DFT results

Compound; Symmetry; measured; Functional; Volume [Å³ per atom]
TlSe-type TlInS2; I4/mcm; TlInS2 (P63/mmc): volume = 23.63 Å³/atom (diffraction); r²SCAN+rVV10; 25.3